[DFT (r2SCAN)] LiNaO2 (space group P63/mmc) (remark: without LO-TO splitting): highest Γ-point phonon frequency = 877 cm⁻¹
[DFT (PBE)] AlGaAsSb (space group R3m), +1.6% (0001) biaxial strain, out-of-plane dimension fixed (remark: without LO-TO splitting): highest Γ-point phonon frequency = 303 cm⁻¹
[DFT (PBEsol)] rocksalt sodium fluoride (space group Fm-3m), under an applied pressure of 6 GPa (remark: without LO-TO splitting): highest Γ-point phonon frequency = 306 cm⁻¹ [lab value: NaF (Fm-3m) at ambient pressure: highest zone-centre phonon 250.5 cm⁻¹]
[DFT (PBEsol)] Ga2Y (space group P6/mmm) (remark: without LO-TO splitting): highest Γ-point phonon frequency = 276 cm⁻¹
[PET-OMat-S (machine-learned potential)] SnCu2Ag (space group P-6m2) (remark: without LO-TO splitting): highest Γ-point phonon frequency = 229 cm⁻¹
[DFT (PBEsol)] cubic boron monoarsenide, +3.6% axial strain along [111] at fixed cross-section (remark: without LO-TO splitting): highest Γ-point phonon frequency = 679 cm⁻¹ [lab value: unstrained BAs (zinc blende, F-43m): highest zone-centre phonon 698 cm⁻¹ (single crystal, 294 K, Raman spectroscopy)]
[r2SCAN+rVV10] MgI3SCN (space group Pmn21) (remark: without LO-TO splitting): highest Γ-point phonon frequency = 2235 cm⁻¹
[DFT (r2SCAN)] Zr4Li6S11 (space group P-1) (remark: without LO-TO splitting): highest Γ-point phonon frequency = 399 cm⁻¹
[DFT (PBEsol)] cubic boron nitride, -4.5% (001) biaxial strain, out-of-plane dimension fixed (remark: without LO-TO splitting): highest Γ-point phonon frequency = 1173 cm⁻¹ [lab value: unstrained BN (F-43m): highest zone-centre phonon 1054 cm⁻¹]
[DFT (PBEsol)] ScInN2 (space group P-4m2) (remark: without LO-TO splitting): highest Γ-point phonon frequency = 588 cm⁻¹
[DFT (PBEsol)] ceria (cerium(IV) oxide) (space group Fm-3m) (remark: without LO-TO splitting): highest Γ-point phonon frequency = 435 cm⁻¹ [lab value: highest zone-centre phonon 465 cm⁻¹ (fluorite)]
[DFT (r2SCAN)] D022 vanadium trialuminide, uniaxial [110] strain of -0.8% (remark: without LO-TO splitting): highest Γ-point phonon frequency = 415 cm⁻¹